DFT results

NaO$_6$SiV$_2$ [C2] by r2SCAN+U -> net spin moment 0.3 Bohr magnetons per atom
ErRuSi [Pnma] by DFT-r2SCAN -> E$_f$ -0.9 eV/atom
(10$\bar{1}$2) Ag$_2$LaLuPb$_2$ surface [P3m1] by DFT-r2SCAN (remark: on the Ag side of (10−12), nearest to Ag and Lu) -> r2SCAN dissociative adsorption energy of CH$_4$ (adjacent fragments) -0.16 eV
Ga$_2$GeSe$_4$ [R$\bar{3}$m] by r2SCAN+D4 -> net spin moment 0.0 Bohr magnetons per atom
Se$_4$SnSrZn [I222] by r2SCAN+rVV10 -> average volume per atom 28 Å^3/atom
rock salt AgCl [Fm$\bar{3}$m], at 2 GPa by DFT-PBEsol (remark: without LO-TO splitting) -> highest-frequency Γ mode without LO–TO splitting 132 cm^-1; vs experiment: AgCl (Fm-3m) at ambient pressure: highest zone-centre phonon 105 cm⁻¹ (290 K, far-infrared reflection)
AsBrHg$_3$Te [P3] by r2SCAN+rVV10 -> density ρ 7.67 g/cm^3, decomposition energy (negative if stable) 64 meV/atom, E$_{coh}$ 1.73 eV/atom
AlNiRu [P3m1], on the lattice of NiCuAl by DFT-PBEsol (remark: without LO-TO splitting) -> highest-frequency Γ mode without LO–TO splitting 409 cm^-1
Ruddlesden-Popper Mo$_2$O$_7$Sr$_3$, double counting: following, kelvin: 600 by PBEsol+DMFT at 600 K, paramagnetic -> band gap of the paramagnetic state from DMFT 0.0 eV, correlation-induced mass enhancement calculated with DMFT 1.8, γ$_{DMFT}$ per f.u. 36.1 mJ/(mol K²), largest dynamically screened local magnetic moment along a single axis in the paramagnetic phase (DMFT) 0.8 Bohr magnetons, largest unscreened (instantaneous) local moment along one axis within DMFT 1.83 Bohr magnetons
ZrH3 [P63/mmc] by DFT-r2SCAN -> average volume per atom 8 Å^3/atom
Lu$_2$O$_6$Te [P$\bar{3}$1c] by DFT-r2SCAN -> density ρ 8.12 g/cm^3, decomposition energy (negative if stable) 94 meV/atom, E$_{coh}$ 5.76 eV/atom
PbFCl-type FNdS by DFT-r2SCAN -> Wulff-shape surface energy Σγ_hkl A$_{hkl}$/ΣA_hkl 0.76 J m-2, area fraction of the dominant facet family in the Wulff shape 43 %, flatness of the Wulff construction 1.3, elongation of the equilibrium crystal shape 1, Wulff shape sphericity Ψ 0.91, formation energy of a 5 nm nanoparticle -3.251 eV/atom
N$_3$U$_2$V [Immm] by DFT-r2SCAN -> E$_f$ -1.5 eV/atom
Ba4U2Sb3S3 [P-6m2] by DFT-r2SCAN -> maximum on-site magnetic moment 2.49 Bohr magnetons, magnitude of the spin polarisation of the Fermi-level density of states 100 %
rhombohedral BaO$_3$Ti by DFT-r2SCAN -> density ρ 5.94 g/cm^3, decomposition energy (negative if stable) -41 meV/atom, E$_{coh}$ 6.46 eV/atom; vs experiment: BaO3Ti (P4mm): density 6012 kg/m³, or 6.012 g/cm³
As$_2$Cd$_2$Mg [P$\bar{3}$m1] by r2SCAN+rVV10 -> density ρ 6.03 g/cm^3, decomposition energy (negative if stable) 23 meV/atom, E$_{coh}$ 2.46 eV/atom
FO$_3$TeTl$_3$ [R3] by r2SCAN+rVV10 -> E$_f$ -1.2 eV/atom
HfN$_2$W [P6$_3$/mmc] by DFT-r2SCAN -> net spin moment 0.0 Bohr magnetons per atom
BaSe$_4$TeTh$_2$ [Pmc2$_1$] by r2SCAN+rVV10 -> calculated smallest direct band-gap energy E$_g$,dir 1.12 eV
CrO$_6$Sr$_2$V [Fm$\bar{3}$m] by r2SCAN+U -> density ρ 5.49 g/cm^3
AlCNW [P3m1] by DFT-r2SCAN -> average volume per atom 12 Å^3/atom
K2Sb2Al2O7 [P-3m1] by PET-OMat-S+D3(BJ) (machine-learned potential) -> average volume per atom 17 Å^3/atom; vs experiment: volume 17.00 Å³/atom (293 K, diffraction)
Nb2In2C [R-3m] by DFT-r2SCAN -> calculated E$_g$ 0.0 eV
TiAl [P-6m2], 1 + 1 superlattice by PET-OMat-S (machine-learned potential) -> average volume per atom 17 Å^3/atom